First-principles data

compound  symmetry  method  result  experiment
monoclinic LiBa2ReN4  P2_1/m  HSE06  calculated minimum direct band gap 2.83 eV  -
B-type Sc2O3  C2/m  HSE06  calculated minimum direct band gap 5.55 eV; ρ 4.15 g cm⁻³; E_hull (compound itself excluded from the hull) 80 meV atom⁻¹  density = 4.163 g/cm³ (monoclinic); Sc2O3 (Ia-3): band gap = 6.3 eV
TlP2N3F2  Fdd2  HSE06  calculated minimum direct band gap 5.39 eV  -
triclinic Li3Sc(BO3)2  P1  HSE06  calculated minimum direct band gap 6.75 eV  -
trigonal Li5CuS3  P3m1  HSE06  calculated minimum direct band gap 3.31 eV  -
Cu3PS4  I-42m  HSE06  calculated minimum direct band gap 2.28 eV  -
braggite PdPt3S4  -  HSEsol  calculated minimum direct band gap 1.37 eV; calculated fundamental gap including spin–orbit effects 1.21 eV; ρ 10.25 g cm⁻³; E_hull (compound itself excluded from the hull) 17 meV atom⁻¹  -
BaSr2F6  Immm  PBE0  calculated minimum direct band gap 9.59 eV; ρ 4.50 g cm⁻³; E_hull (compound itself excluded from the hull) 13 meV atom⁻¹  -
trigonal Ba2ZnBr3Cl3  P3  HSE06  calculated minimum direct band gap 4.71 eV  -
triclinic Hg7O6Cl2  P-1  r2SCAN+D4  calculated minimum direct band gap 1.84 eV  -
orthorhombic N3Cl (chlorine azide)  Cmc2_1  HSE06  calculated minimum direct band gap 3.93 eV  -
Li4NH  I41/a  HSE06  calculated minimum direct band gap 3.41 eV  -